We ran vdW-DF-C09 on rhombohedral N$_3$Na (started as R-3m) and found that its electron effective mass is 1.55 m_e.

We ran r2SCAN+U on nickel osmium oxide (Ni$_3$Os$_2$O$_8$) [P1] and found that its density is 8.47 g/cm³ and its energy above competing phases is 63 meV/atom.

When Fe$_2$GeSe$_5$ [C2] is calculated with r2SCAN, the largest altermagnetic splitting is 0.38 eV, the mean altermagnetic splitting is 0.070 eV and the lead of the best altermagnetic order over the best other is 21.7 meV per magnetic atom.

When thallium hydride (TlH$_3$) [Pm$\bar{3}$m] is calculated with PBEsol, the volume is 14.8 Å³/atom.

When zinc-blende AlP [F-43m] (+2.4% biaxial strain in the (001) plane, other dimensions held) is calculated with PBEsol, the mean distance to the nearest neighbour is 2.406 Å, the shortest distance from P to its first shell of neighbours is 2.406 Å and the longest distance from P to its first shell of neighbours is 2.406 Å.

When S$_2$SeZn$_3$ [P3m1] (+1.2% biaxial strain in the (11-20) plane) is calculated with LDA, the electron effective mass is 0.12 m_e.

When Ba3FeTe2I4 [P42/m] is calculated with r2SCAN+rVV10, the density is 5.45 g/cm³, the energy above competing phases is 88 meV/atom and the cohesive energy is 3.85 eV/atom.

When a (11$\bar{2}$0)-oriented surface of rhombohedral Al$_4$C$_3$ [R$\bar{3}$m] (6.7 Å film) is calculated with PBEsol, the surface electron affinity is 3.37 eV.

When titanium tantalum boride (TiTaB$_4$) [Immm] is calculated with r2SCAN, the density is 8.54 g/cm³, the energy above competing phases is 3 meV/atom, the cohesive energy is 7.14 eV/atom and the states at Fermi level is 0.23 per eV per atom.

We ran PBEsol, from the optical spectrum on intermetallic CaMg$_3$Pd$_2$ [P6/mmm] (wavelength: 532, thickness: 10) and found that its plasma energy of the free electrons is 5.75 eV.

When AsSe$_3$Ti$_3$ [P6$_3$/m] is calculated with r2SCAN, from the Fermi surface, the mean plasma frequency is 1.40 eV.

When Au$_4$P$_2$S$_6$ [C2/m] is calculated with r2SCAN+D4, the magnetic moment is 0.00 μB/atom.

When Nb2O5 (monoclinic) is measured, the density is 4.6 g/cm³. When Nb2O5 (phase not stated) is measured, the cohesive energy is 6.79 eV per atom. We ran r2SCAN on niobium oxide (Nb$_2$O$_5$) [Cmm2] (no spin) and found that its density is 4.50 g/cm³ and its cohesive energy is 6.74 eV/atom.

We ran r2SCAN+U on BaBiFeO$_6$Sr [F$\bar{4}$3m] and found that its largest atomic moment is 3.92 μB, its magnetisation is 0.00 T and its lead of parallel spins over the best other order is -129 meV per magnetic atom.

When Tl2CuFeCl6 [P21/c] is calculated with r2SCAN+U+rVV10, the volume is 23.2 Å³/atom.

We ran r2SCAN on intermetallic LiLuHg$_6$ [P$\bar{6}$m2] and found that its volume is 22.1 Å³/atom.

When barium neptunium oxide (BaNpO$_3$) [Pnma] is calculated with PBE, the magnetic moment is 0.60 μB/atom.

We ran PBE on cesium copper hafnium telluride (Cs$_2$Cu$_2$HfTe$_4$) [P4$_2$/mcm] and found that its volume is 34.7 Å³/atom.

We ran PBEsol on AlWCN [P3m1] and found that its density of states within about 0.2 eV of the Fermi level is 0.243 states/eV per atom, its mean Fermi velocity is 4.007 10⁵ m/s, its shear modulus (Hill average) is 67.96 GPa, its Young's modulus (Hill average) is 184.9 GPa, its elastic constant C11 is 354.3 GPa and its elastic constant C12 is 161.9 GPa.

We ran HSEsol on KCaInAs2 [I-4m2] and found that its theoretical least direct gap is 1.11 eV, its density is 3.86 g/cm³ and its energy above competing phases is 101 meV/atom.

We ran HSE06 on lithium silver iodide (Li$_4$AgI$_5$) [I$\bar{4}$] and found that its theoretical least direct gap is 4.61 eV.

Experimentally, SeZn (F-43m) has an electron mass of 0.17 m_e (cubic). We ran rSCAN on cubic SeZn and found that its electron effective mass is 0.13 m_e.

We ran r2SCAN+rVV10 on indium tantalum oxide (InTaO$_3$) [R$\bar{3}$] and found that its electron effective mass is 1.02 m_e.

When AsCl$_3$ [R$\bar{3}$] is calculated with r2SCAN+D4, the density is 2.42 g/cm³ and the energy above competing phases is 20 meV/atom.

We ran r2SCAN+rVV10 on CuLa$_2$S$_5$Sb [Ima2] and found that its energy above competing phases is -16 meV/atom.

In the lab, Cr (Im-3m) at ambient pressure shows a volume of 11.99 Å³/atom (diffraction). When Cr [Im$\bar{3}$m] (at 2 GPa) is calculated with PET-OMAD-S (machine-learned potential), the volume is 11.0 Å³/atom.

We ran r2SCAN on ytterbium aluminum boride (YbAlB$_4$) [Pbam] and found that its magnetic moment is 0.00 μB/atom.

We ran r2SCAN on EuSeO3 [R3c] and found that its magnetic moment is 1.40 μB/atom.

When rubidium manganese titanium chloride (Rb$_2$MnTiCl$_6$) [Cm] is calculated with r2SCAN+U+rVV10, the density is 3.06 g/cm³.

When hafnium niobium carbide (HfNbC$_2$) [P4/mmm] is calculated with PET-OMat-S (machine-learned potential), the shear modulus (Hill average) is 178.0 GPa, the Young's modulus (Hill average) is 434.2 GPa, the elastic constant C11 is 488.5 GPa, the elastic constant C12 is 169.8 GPa, the elastic constant C13 is 112.0 GPa and the elastic constant C33 is 555.4 GPa.

In the lab, HgO (Pnma) shows a volume of 16.07 Å³/atom (diffraction). When orthorhombic HgO is calculated with r2SCAN+rVV10, the volume is 16.0 Å³/atom.

We ran PBE on ordered Hf$_{0.5}$Ti$_{0.5}$N [P4/mmm] (1 + 1 superlattice) and found that its theoretical band gap is 0.00 eV.